DFT results

* In2Ba3O4S2 (space group I4/mmm), (101) surface, film thickness 4.2 Å: optPBE-vdW surface ionization energy 5.13 eV
* Ga2SiTe (space group I-42d), n-type conduction: r²SCAN with spin–orbit coupling (remark: The undoped crystal's own electrons and holes change the coefficient by 10 μV/K or more up to 10¹⁸ per cm³ at 900 K, and the second set's often at heavier doping and lower temperature too. Those values hang on the gap, and on giving electrons and holes the same relaxation time. r2SCAN usually makes a gap too narrow. HSE06 gives these bands a gap of 1.28 eV) Seebeck coefficient at 300 K (doping 1e+18 per cm³) -541 μV/K, Seebeck coefficient at 300 K (doping 1e+19 per cm³) -346 μV/K, Seebeck coefficient at 300 K (doping 1e+20 per cm³) -168 μV/K, Seebeck coefficient at 300 K (doping 1e+21 per cm³) -52 μV/K
* Cs2ZrO3 (space group Cmcm), gap: HSE06, wavelength: 589, thickness: 500: r²SCAN with independent particles and HSE06's gap spread of the onset of absorption between polarisations 0.62 eV, absorption coefficient at 589 nm 0.00 per μm, limiting solar efficiency of a film 500 nm thick 0.0 %, electronic permittivity by independent particles 3.31, Abbe number 41.6
* glassy Ge0.34As0.26Te0.09Se0.31: r²SCAN (remark: a learned potential made the glass) static dielectric constant 17.209
* Immm Nb3B4(001) on F-43m TaRuSb(110): r²SCAN+rVV10 (remark: this method failed a lab check: work of separation) work of separation 3.87 J/m²
* KRb2TeH (space group P4/mmm): PET-OMat-S (machine-learned potential) lowest optical phonon at the zone centre (negative if imaginary) 31.98 cm⁻¹
* NiFe2B2 (space group P4/mbm): r²SCAN field gradient Vzz (Fe) 0.18 ×10²¹ V/m², field gradient's asymmetry (Fe) 0.96, field gradient Vzz (Ni) -2.62 ×10²¹ V/m², field gradient's asymmetry (Ni) 0.00, quadrupole coupling size (Ni) 10.3 MHz, highest NQR line (Ni) 5.13 MHz
* Cd2EuAs2 (space group P-3m1): r²SCAN+rVV10 field gradient Vzz (As) -0.32 ×10²¹ V/m², field gradient's asymmetry (As) 0.00, quadrupole coupling size (As) 2.39 MHz, highest NQR line (As) 1.20 MHz
* Sr2PdZn6 (space group P-3m1): r²SCAN mean Bader charge (Sr) 1.32 e, mean Bader charge (Pd) -1.04 e, mean Bader charge (Zn) -0.27 e
* Ag2CdSnS4 (space group I-42m): r²SCAN with spin–orbit coupling (remark: The undoped crystal's own electrons and holes change the coefficient by 10 μV/K or more up to 10¹⁸ per cm³ at 600 K and up to 10¹⁹ at 900 K, and the second set's often at heavier doping and lower temperature too. Those values, of which some even have their sign reversed, hang on the gap, and on giving electrons and holes the same relaxation time. r2SCAN usually makes a gap too narrow. HSE06 gives these bands a gap of 1.31 eV) undoped conductivity over relaxation time (a, 600 K) 0.011 ×10¹⁸ per Ω m s, undoped conductivity over relaxation time (a, 900 K) 0.16 ×10¹⁸ per Ω m s, undoped conductivity over relaxation time (c, 600 K) 0.0093 ×10¹⁸ per Ω m s, undoped conductivity over relaxation time (c, 900 K) 0.14 ×10¹⁸ per Ω m s
* CrPd3H (space group Pm-3m): r²SCAN states at the Fermi level per eV per atom of its element (Cr 3d) 1.41, states at the Fermi level per eV per atom of its element (Pd 4d) 0.39, states at the Fermi level per eV per atom of its element (H 1s) 0.031
* BiDyK2S4 (space group P2/m): HSE06 (remark: 4f levels left out) computed least direct gap 2.99 eV
* Ga2Cu2TeSe3 (space group C2): r²SCAN volume 23.1 Å³/atom
* TaNb2 (space group Fd-3m): PBEsol highest zone-centre vibration of the computed cell 360.9 cm⁻¹, Poisson's ratio (Hill average) 0.353, longitudinal speed of sound in a polycrystal 4.979 km/s, transverse speed of sound in a polycrystal 2.372 km/s, elastic Debye temperature 302.5 K
* K2FeMo2O8·2H2O (space group P-1): r²SCAN+U site moments (Fe) 3.47 μB
* Cd4PbSe5 (space group Imm2): PET-OMat-S+D3(BJ) (machine-learned potential) energy of formation -0.49 eV/atom
* Ti2HSe (space group P4/nmm): r²SCAN+rVV10 density 5.22 g/cm³, energy above competing phases 56 meV/atom, cohesive energy 4.56 eV/atom, states at Fermi level 0.33 per eV per atom
* AuCsH4 (space group C2/c): r²SCAN field gradient Vzz (Cs) 1.55 ×10²¹ V/m², field gradient's asymmetry (Cs) 0.12, quadrupole coupling size (Cs) 0.129 MHz, highest NQR line (Cs) 0.028 MHz
* cubic ReO3, 3 GPa: PBEsol phonon-limited resistivity at 300 K 5.0 μΩ cm; vs expt.: ReO3 (Pm-3m) at ambient pressure: resistivity 6.95 μΩ cm (300 K)
* MnCu2GeTe4 (space group I-42m): r²SCAN+rVV10 energy of formation -0.20 eV/atom
* AlIn4N3As2 (space group Cm): r²SCAN lattice constant a 12.41 Å, lattice constant b 3.717 Å, lattice constant c 9.385 Å, density 6.087 g/cm³, mean distance to the nearest neighbour 2.172 Å, β of the conventional cell 121.3 °
* Ag3NSeO3 (space group R3c), holes: r²SCAN with spin–orbit coupling (remark: The undoped crystal's own electrons and holes change the coefficient by 10 μV/K or more up to 10¹⁹ per cm³ at 900 K, and the second set's often at heavier doping and lower temperature too. Those values, of which some even have their sign reversed, hang on the gap, and on giving electrons and holes the same relaxation time. r2SCAN usually makes a gap too narrow. HSE06 gives these bands a gap of 1.84 eV) Seebeck coefficient at 900 K (doping 1e+18 per cm³) -245 μV/K, Seebeck coefficient at 900 K (doping 1e+19 per cm³) 536 μV/K, Seebeck coefficient at 900 K (doping 1e+20 per cm³) 417 μV/K, Seebeck coefficient at 900 K (doping 1e+21 per cm³) 219 μV/K
* U2CoO6 (space group P321): r²SCAN+U electrons per atom (filled shells, O 2p) 4.7, band centre from the valence band top (filled shells, O 2p) -3.07 eV
* Pd2Ag5Au4 (space group P2/m): r²SCAN plasma frequency 5.92 eV, rms Fermi velocity 8.89 ×10⁵ m/s, resistivity times mean free path 12.8 ×10⁻¹⁶ Ω m², lowest plasma frequency 4.40 eV, highest plasma frequency 7.69 eV, resistivity times mean free path along best axis 7.49 ×10⁻¹⁶ Ω m²